Simulation summary

We ran MACE-MPA-0 (machine-learned potential) on TiAu2 in I4/mmm and found that its cell volume per atom is 17.2 Å³ per atom. In the lab, it shows a volume of 16.74 Å³/atom (diffraction). When Ni3Co2Cu in P-3m1 is calculated with WC, the calculated E_gap is 0.00 eV. We ran r2SCAN shifted to the HSE06 gap on Rb2(HF)(BF4)F in Cm and found that its refractive index at 589 nm in a direction 12° from the a axis is 1.37, its n (E ∥ b, λ = 589 nm) is 1.37 and its index of refraction at 589 nm for light polarized 23° from the c-axis is 1.39. When Mg2MnVO6 in P1 is calculated with r2SCAN+U and HSE06 (remark: signs depend on the cell's orientation), the piezo constant e11 is -0.28 C/m2, the piezo constant e12 is -0.23 C/m2, the piezo constant e13 is -0.31 C/m2, the piezo constant e14 is 0.70 C/m2, the piezo constant e15 is -1.50 C/m2 and the piezo constant e16 is -0.53 C/m2.